First-principles data

DFT (PBE) predicts that tetragonal ZrGa intermetallic [I4₁/amd, no. 141] has a calculated band-gap energy of 0.0 eV.

MACE-MPA-0 (machine-learned potential) gives trigonal TiSiC₂ [P3m1, no. 156] a lowest q = 0 optical phonon frequency ν_opt (minus sign if imaginary) of 188.4 cm-1.

r2SCAN meta-GGA gives SmOsIrP2 [P4/nmm] (remark: 4f moments left out) a total magnetic moment per atom of 0.0 μ_B/atom.

phonons at Γ and the response to a field (r2SCAN+rVV10) gives PdGeS3 [Pmma] (temperature: 300, bands: hse06, carriers: holes, doping: 19) a low-frequency dielectric constant used as input to AMSET of 9.0 and an effective polar optical phonon energy ħω_po of 25 meV.

vdW-DF-C09 gives monoclinic Hf₅AlN₈ (hafnium aluminum nitride) [Pm, no. 6] (close pair) (remark: doubtful) a total magnetization of the cell of 0.494 μ_B and a largest local magnetic moment (spin contribution) of 0.077 μ_B.

PET-OMAD-S (machine-learned potential) gives 2H-carborundum (at 6 GPa) a C44 of 158.0 GPa, a Hill-averaged Poisson ratio of 0.186, a longitudinal sound velocity vl (polycrystalline) of 12.21 km s⁻¹, a transverse sound velocity vt of the polycrystalline aggregate of 7.588 km s⁻¹ and a θD^el of 1153 K. Measurements on SiC (3C, F-43m) at ambient pressure find a Debye temperature of 1200 K (quoted as acoustic-phonon Debye temperature, approximate). Measurements on SiC (phase not stated) at ambient pressure find a Poisson's ratio of 0.19 (298 K), a longitudinal speed of sound of 11400 m/s (ceramic, sintered, high density plate, ultrasound) and a transverse speed of sound of 7.8 km/s (ceramic, armour-grade tile, density 3.154 g/cm3, ultrasonic).

r2SCAN, on the structure from r2SCAN+U, of the electrons alone predicts that monoclinic Ba₃Ni₂F₁₄ (barium nickel fluoride) [C2/m, no. 12] has a r2SCAN refractive index of 1.690 and a Δn (r2SCAN) of 0.076.

r2SCAN+rVV10 gives orthorhombic LiBe₂F₅ (lithium beryllium fluoride) [Ccc2, no. 37] (remark: without LO-TO splitting) a highest phonon wavenumber at q = 0 (without LO–TO splitting) of 938 cm-1.

r2SCAN meta-GGA predicts that trigonal Na₂TiTeO₆ [P-31c, no. 163] has a mass density of 4.23 g cm⁻³, an energy relative to the most stable decomposition products of 18 meV per atom and an atomization energy per atom of 4.73 eV per atom.

r2SCAN meta-GGA gives YAlO3 [P63cm] a total magnetic moment per atom of 0.0 μ_B/atom.

a calculation of effective masses (r2SCAN on HSE06's structure, without spin-orbit coupling) gives monoclinic Al₂Ge₂O₇ [C2/m, no. 12] an avg. mh* of 5.50 mₑ, a DOS effective mass of electrons mde of 0.43 mₑ, an electron effective mass in the lightest direction of 0.36 mₑ, a largest principal value of the conduction-band effective mass tensor of 0.57 mₑ, a splitting between the lowest and next conduction bands at the conduction band minimum of 2.39 eV and a hole DOS mass of 10.38 mₑ.

DFT (PBE) predicts that Mg2C2O3Se3 [C2] has a low-frequency dielectric constant of 8.

RPBE predicts that monoclinic Hf₅NbC₆ (hafnium niobium carbide) [C2/m, no. 12] (remark: doubtful: it includes the strain energy of another functional's geometry) has an E_f of -0.9 eV per atom.

PBE+D3(BJ) predicts that an isolated sheet of WSTe (two layers, parallel, S over W) (remark: doubtful) has an electron affinity (EA) of 3.0 eV.

DFT (PBE) gives tetragonal LiSi₂B [P4₂/ncm, no. 138] a mass density of 2.33 g cm⁻³, an atomization energy per atom of 4.30 eV per atom and a DOS(EF) of 0.00 per eV per atom.

r2SCAN+D4 predicts that monoclinic HgCl·H₂O [C2, no. 5] has an average volume per atom of 17 Å³ per atom.

DFT (PBEsol) gives tetragonal La₃YSb₂ (lanthanum yttrium antimonide) [P-4m2, no. 115] an E_f of -0.9 eV per atom.

RPBE against the same mixture predicts that trigonal Ta₂CN₂ [P-3m1, no. 164] (compare: mixture) has a RPBE energy relative to the mixture of competing phases of 260 meV per atom.

DFT (PBE) gives TaN [P-62m] an average volume per atom of 12 Å³ per atom. In the lab, TaN (P-62m) shows a volume of 11.34 Å³/atom (diffraction).

HSEsol gives trigonal Y₄Ge₂BrCl₃ [P3m1, no. 156] a calculated lowest direct bandgap of 0.91 eV, a mass density of 4.15 g cm⁻³ and an energy relative to the most stable decomposition products of 1 meV per atom.

r2SCAN meta-GGA gives Sc3RuC4 [Immm] a B0 of 193 GPa.

DFT (PBE) gives orthorhombic MnNiPd intermetallic [Imm2, no. 44] an average volume per atom of 13 Å³ per atom.

DFT (PBEsol) gives CaZn5O6 [R3] (remark: doubtful) a mean electronic dielectric constant ε∞ of 4.704 and a mean long-wavelength refractive index of 2.169.

VASP (PBEsol with hybrid band edges) gives WS₂–WSe₂ mixed crystal with 17% WSe₂ and Nb impurities at a density of 10^20.49 cm⁻³ (growth conditions: 1100 °C, anion share 0.9) (remark: an upper limit) a log10 of the number of compensating elementary charges per cm³ of 12.

HSE06 hybrid DFT gives LiAl(CN2)2 [C2/m] a calculated band-gap energy of 4.6 eV.

PBEsol+DMFT at 600 K predicts that monoclinic calcium ferrate(IV) [P2₁/m, no. 11] (double counting: following, kelvin: 600) has a relative spectral weight of the magnetic ions at the poorer edge of that gap of 45 %.

r2SCAN meta-GGA gives monoclinic NaNiTiO₄ (sodium nickel titanium oxide) [P2₁/m, no. 11] a calculated band-gap energy of 0.3 eV.

vdW-DF3-opt2 predicts that trigonal Y₂PI₂ [P-3m1, no. 164] has an E_f of -1.6 eV per atom.

r2SCAN meta-GGA predicts that TaZnAl [Imma] has a mass density of 10.13 g cm⁻³, an energy relative to the most stable decomposition products of 10 meV per atom, an atomization energy per atom of 4.67 eV per atom and a DOS(EF) of 0.10 per eV per atom.

r2SCAN meta-GGA gives cubic TiCu₅ intermetallic [F-43m, no. 216] an E_f of 0.0 eV per atom.

r2SCAN meta-GGA predicts that tetragonal CoPd intermetallic [I4₁/amd, no. 141] has a mass density of 10.42 g cm⁻³, an energy relative to the most stable decomposition products of 75 meV per atom, an atomization energy per atom of 4.36 eV per atom and a DOS(EF) of 0.71 per eV per atom.

r2SCAN meta-GGA gives rhombohedral BaScCu₈ intermetallic [R3m, no. 160] an E_f of 0.0 eV per atom.